| compound | space group | system | theory | remark | top zone-centre optical mode [cm-1] | measured |
|---|---|---|---|---|---|---|
| LaIrGa3 | I4mm | - | MACE-MPA-0 (machine-learned potential) | without LO-TO splitting | 218 | - |
| 6H-carborundum | P6_3mc | under biaxial strain of +0.8% in the (0001) plane | PBEsol | without LO-TO splitting | 923 | unstrained SiC (3-layer polytype, F-43m): highest zone-centre phonon 795 cm⁻¹ (Raman) |
| CaCuO2 | Cmmm | - | PBEsol+U | without LO-TO splitting | 574 | CaCuO2 (infinite-layer, P4/mmm): highest zone-centre phonon 573 cm⁻¹ (film, 300 K, infrared reflectivity) |
| PtP2S6 | R3 | - | r²SCAN+rVV10 | without LO-TO splitting | 585 | - |
| Sc4InAl | P-6m2 | under +3% shear between [0001] and [1-100] | PBEsol | without LO-TO splitting | 285 | - |
| NbCu2 | Immm | - | LDA | without LO-TO splitting | 249 | - |
| Li6Bi2SC4O16 | Fd-3 | - | MACE-MPA-0 (machine-learned potential) | without LO-TO splitting | 1371 | - |
| Hf2MoC2N | Imm2 | - | PET-MAD-S 1.6 (machine-learned potential) | without LO-TO splitting | 642 | - |
| GeSi | P-3m1 | - | r2SCAN | without LO-TO splitting | 490 | Si0.5Ge0.5 (diamond-type random alloy, Fd-3m): highest zone-centre phonon 490 cm⁻¹ (film, 300 K, Raman scattering) |
| AsSeCl | P2_1/m | - | rev-vdW-DF2 | without LO-TO splitting | 264 | - |
| cubic CsFeO2 | - | - | r²SCAN+U | has imaginary modes; without LO-TO splitting | 845 | - |
| zinc carbodiimide (ZnCN2) | I-42d | uniaxial strain ε = -0.5% along [110] | PBEsol | without LO-TO splitting | 2091 | - |
| LaZrBi | P4/nmm | - | HSE06 | without LO-TO splitting | 203 | - |
| BaAgAuF6 | C2 | - | r2SCAN | without LO-TO splitting | 600 | - |
| zircon-type lutetium vanadate | I4_1/amd | - | PBE+U | without LO-TO splitting | 882 | highest zone-centre phonon 899 cm⁻¹ (Raman) |
| SrCdSn2O6 | R3 | - | PBEsol | without LO-TO splitting | 712 | - |